cubic Be<sub>4</sub>Se<sub>3</sub>S (P-43m, #215)
functional: PET-OMAD-S (machine-learned potential)
bulk modulus B: 79 GPa

ScMgGe (P63/mmc)
functional: SevenNet-l3i5 (machine-learned potential)
bulk modulus B: 71 GPa

Ga3Ni2 (P-3m1)
functional: PET-OMAD-S (machine-learned potential)
bulk modulus B: 129 GPa

orthorhombic zirconium monoboride (Cmcm, #63)
functional: r²SCAN
bulk modulus B: 175 GPa

hexagonal Lu<sub>3</sub>Ni<sub>2</sub>CuAl<sub>3</sub> (P-62m, #189)
functional: r²SCAN
bulk modulus B: 106 GPa

TiMoN (I41md)
functional: PBEsol
bulk modulus B: 200 GPa

trigonal K<sub>2</sub>PtC<sub>2</sub> (P-3m1, #164)
functional: PBEsol
bulk modulus B: 43 GPa

B2 cobalt aluminide
functional: LDA
bulk modulus B: 208 GPa
observed: bulk modulus 162 GPa

tetragonal WMo (P4/nmm, #129)
functional: PBEsol
bulk modulus B: 304 GPa

orthorhombic VWB<sub>2</sub> (Amm2, #38)
functional: PBE
bulk modulus B: 310 GPa

In2GaAsP2 (Cc)
functional: PBEsol
bulk modulus B: 68 GPa

LiIr (P-6m2)
functional: r²SCAN
bulk modulus B: 157 GPa

tetragonal LiAgI<sub>2</sub> (P-4m2, #115)
functional: r²SCAN+rVV10
bulk modulus B: 22 GPa

orthorhombic MoGaB (Cmcm, #63)
functional: r²SCAN
bulk modulus B: 226 GPa

Ti2NbCN2 (I4mm)
functional: PBEsol
bulk modulus B: 298 GPa

lonsdaleite silicon, ε_[11-20] = +1.5%, uniaxial
functional: PBEsol
bulk modulus B: 90 GPa
observed: unstrained Si (Fd-3m): bulk modulus 97.7 GPa

HfSiC2 (P3m1), +1.6% biaxial strain in the (0001) plane
functional: PBEsol
bulk modulus B: 159 GPa

orthorhombic FeSb<sub>2</sub>O<sub>6</sub> (Immm, #71)
functional: r²SCAN+U
bulk modulus B: 181 GPa

rock-salt magnesium sulphide, +4.5% [110]/[001] shear strain
functional: PBEsol
bulk modulus B: 79 GPa
observed: MgS (Fm-3m): bulk modulus 78.9 GPa (powder, high-pressure equation of state)

cubic Sn<sub>14</sub>GeC (F-43m, #216)
functional: PET-OMAD-S (machine-learned potential)
bulk modulus B: 46 GPa

B3 zinc(II) oxide, (001) plane strained biaxially by +1.5%
functional: PBEsol
bulk modulus B: 143 GPa
observed: unstrained ZnO (P63mc): bulk modulus 144 GPa

orthorhombic lithium tantalate (Pnma, #62)
functional: r²SCAN
bulk modulus B: 88 GPa
observed: LiTaO3 (R3c): bulk modulus 125.9 GPa (single crystal, 298 K, constant E, Reuss value from measured single-crystal elastic constants)

tetragonal Hf<sub>2</sub>NbCN<sub>2</sub> (I4mm, #107)
functional: PET-OMAD-S (machine-learned potential)
bulk modulus B: 261 GPa

tetragonal cesium monouranate (I4/mmm, #139)
functional: r²SCAN
bulk modulus B: 47 GPa